DD-r2SCANH with spin-orbit coupling predicts that Be2As2O7 [P-1, #2] has a calculated band gap of 6.18 eV.
HSE06 predicts that Ca2Pd4SiGeBi2 [Amm2, #38] has a calculated band gap of 0.00 eV.
HSE06 gives Na3Ba2PaS6 [C2/m, #12] a calculated band gap of 3.25 eV.
r²SCAN gives In5AlNP5 [Cm, #8] a calculated band gap of 0.00 eV.
HSE06 gives Cr2Ti4TaNbN8 [C2/m] a calculated band gap of 0.00 eV.
HSE06 predicts that MgW4O12 [P1, #1] (remark: The relaxation evened out unequal bonds, which can close an insulator's gap, so this zero is probably false) has a calculated band gap of 0.00 eV.
BEEF-vdW predicts that Cu3Sn [P63/mmc, #194] (+3% biaxial strain in the (11-20) plane) has a calculated band gap of 0.00 eV. In the lab, unstrained Cu3Sn (Cmcm) shows a band gap of 0 eV (metallic, no gap).
HSE06+D3 predicts that AgAuCl4 [C2/m, #12] has a calculated band gap of 1.95 eV.
DD-RSH-CAM with spin-orbit coupling gives ordered Mg0.75Zn0.25S [P-43m, #215] a calculated band gap of 5.09 eV.
HSE06 gives CuCrSbO6 [P42nm, #102] a calculated band gap of 1.55 eV.
r2SCAN+rVV10 predicts that AlSiS [R-3m, #166] has a calculated band gap of 1.10 eV.
HSE06 gives Fe2Ti3Nb(PO4)6 [P1, #1] a calculated band gap of 1.48 eV.